SevenNet-0 (machine-learned potential) gives cesium scandium mercury fluoride (CsScHgF6) in P312, trigonal a volume per atom of 22 Å3/atom.
r²SCAN predicts that Sc2GeTe4 in R-3m, rhombohedral has a volume per atom of 30 Å3/atom.
r²SCAN gives zirconium rhodium platinum boride (Zr2Rh4Pt2B) in I4/mmm, tetragonal a volume per atom of 15 Å3/atom.
r²SCAN predicts that Sc5TiAl3 in P63/mcm has a volume per atom of 21 Å3/atom.
r²SCAN+rVV10 predicts that bismuth manganese selenide (BiMnSe2) in R-3m, rhombohedral has a volume per atom of 25 Å3/atom.
r²SCAN predicts that intermetallic Ca5LaIn4 in P4/mmm, tetragonal has a volume per atom of 31 Å3/atom.
PET-OMat-S (machine-learned potential) gives terbium boride (TbB6) in Pm-3m, cubic a volume per atom of 10 Å3/atom.
HSE06 gives Nb6MnMg in Pm-3 a volume per atom of 17 Å3/atom.
MACE-MPA-0 (machine-learned potential) gives intermetallic VRuIr6 in P4/mmm, tetragonal a volume per atom of 14 Å3/atom.
Experimentally, Nb12O29 (C2/m) has a volume of 13.96 Å³/atom (diffraction). r²SCAN gives niobium oxide (Nb12O29) in C2/m, monoclinic a volume per atom of 14 Å3/atom.
r²SCAN gives titanium nickel phosphide (TiNiP) in P-62m, hexagonal a volume per atom of 12 Å3/atom.
r²SCAN+rVV10 gives lutetium bismuth scandium sulfide (Lu2BiScS6) in C2/m, monoclinic a volume per atom of 24 Å3/atom.